DFT results

Within r2SCAN+rVV10, C20H20Br4I2N4 (space group P-1) is found to have an average Bader charge of C of 0.20 e, an average Bader charge of H of 0.05 e, an average Bader charge of N of -1.31 e, an average Bader charge of I of 0.28 e and an average Bader charge of Br of -0.04 e.
Within DFT (r2SCAN), Al1 Fe6 Ga2 (space group C2/m, #12) is found to have an elastic shear modulus of 57.0 GPa, a tensile modulus of 152 GPa, a Poisson coefficient of 0.34, a mass density of 7.39 g/cm³, a bulk modulus (K) of 156 GPa and a universal anisotropy index A^U of 3.5.
Within HSE06 with spin–orbit coupling, Ba2 Si1 Te4 (space group P2₁/m, #11) is found to have a thermoelectric power of the undoped crystal at 900 K of 154 uV/K.
PbTiAs2O8 (space group C2/m) (+4.5% biaxial strain in the (010) plane, other dimensions held) was studied in DFT (r2SCAN) (remark: doubtful), where its conduction-band effective mass equals 1.37 m₀.
Within r2SCAN+rVV10, Ra2NCl (space group R-3m) is found to have an energy above the convex hull of 0.0 meV/atom, a cohesion energy of 3.83 eV/atom, a mass density of 6.95 g/cm³ and a formation enthalpy with spin-orbit coupling of -1.468 eV/atom.
Within BEEF-vdW, K1 P2 Rh2 (space group I4/mmm, #139) is found to have an average DOS within approximately ±0.2 eV of the Fermi level of 0.376 states/eV per atom.
Within hybrid DFT (HSE06), C1 La1 O1 (space group C2/m, #12) is found to have an enthalpy of formation of -2.0 eV/atom. In experiments on it, the formation enthalpy is -1339 kJ/mol for La2O2C2, or -2.313 eV/atom (CO equilibrium pressure over La2O3 + C).
Within r2SCAN with spin–orbit coupling, Ga3 Ge2 Mn1 Y3 (space group P6̄2m, #189) is found to have a MAE density of 0.11 MJ/m³ and a magnetocrystalline anisotropy energy of 0.12 meV per magnetic atom.